Computed values

We ran r²SCAN on CeGd<sub>2</sub>NpO<sub>6</sub> (#6) and found that its largest atomic moment is 6.83 μB, its magnetisation is 0.70 T and its lead of parallel spins over the best other order is -6 meV per magnetic atom.
When Bi2O2(TeO3) (Cmc21) is calculated with r²SCAN, the electronic permittivity is 5.73.
We ran r²SCAN on hexagonal lanthanum oxysulphide (#164) and found that its volume is 19.8 Å³ per atom. In the lab, it shows a volume of 19.70 Å³/atom (diffraction).
We ran r²SCAN on NiRuBe<sub>2</sub> (#225) and found that its density is 7.63 g/cm³, its cohesive energy is 4.98 eV/atom and its states at Fermi level is 0.48 per eV per atom.
When ordered SnS<sub>0.5</sub>Se<sub>0.5</sub>(11-20) surface (#166) (4.1 Å film) is calculated with PBE, the computed band gap is 1.31 eV.
When face-centered cubic zirconium is calculated with optB86b-vdW, the volume is 22.6 Å³ per atom. In experiments on Zr (Im-3m), the volume is 23.72 Å³/atom (diffraction).
We ran G₀W₀@r2SCAN (with r2SCAN's spin-orbit coupling added) on scheelite-type sodium bismuth double tungstate (#82) and found that its computed least direct gap by G0W0 with spin-orbit coupling is 4.60 eV and its computed excess of the least direct gap over the band gap by G0W0 with spin-orbit coupling is 0.40 eV.
When a 2D sheet of ordered Ge<sub>0.5</sub>Sn<sub>0.5</sub>S<sub>0.5</sub>Se<sub>1.5</sub> is calculated with HSE06, the computed smallest direct gap is 1.023 eV.
When Mn3Fe2WO9 (P63cm) is calculated with r2SCAN, by a search for non-collinear orders, the net moment with spins free to turn is 5.00 μB per formula unit.
We ran PET-OMAD-S (machine-learned potential) on Ru<sub>4</sub>AlSi<sub>3</sub> (#229) and found that its volume is 12.4 Å³ per atom.
We ran evGW0 from PBE on cubic CsSnBr3 (Pm-3m) and found that its least direct gap by evGW0 is 1.00 eV.
When orthorhombic perovskite potassium cadmium trifluoride is calculated with GW (G₀W₀@r2SCAN), the computed band gap is 7.21 eV.
When L12 HfRh<sub>3</sub> is calculated with PBEsol, the elastic constant C44 is 170.5 GPa, the Poisson's ratio (Hill average) is 0.283, the longitudinal speed of sound in a polycrystal is 5.513 km/s, the transverse speed of sound in a polycrystal is 3.033 km/s and the elastic Debye temperature is 410.4 K. Experiment gives it a Debye temperature of 400 K (Cu3Au type, calorimetric, annealed 3 h at 1700 °C, low-temperature specific heat).
When Zr<sub>2</sub>TaSbN<sub>4</sub> (#187) is calculated with MACE-MPA-0 (machine-learned potential) (remark: without LO-TO splitting), the highest zone-center phonon is 641 cm⁻¹.
When LaAg<sub>3</sub>F<sub>12</sub> (#148) is calculated with r²SCAN, the formation energy is -1.91 eV per atom.
We ran RPBE on ordered Ge<sub>0.25</sub>Si<sub>0.75</sub> (#42) (+1% uniaxial strain along [100]) and found that its volume is 23.1 Å³ per atom.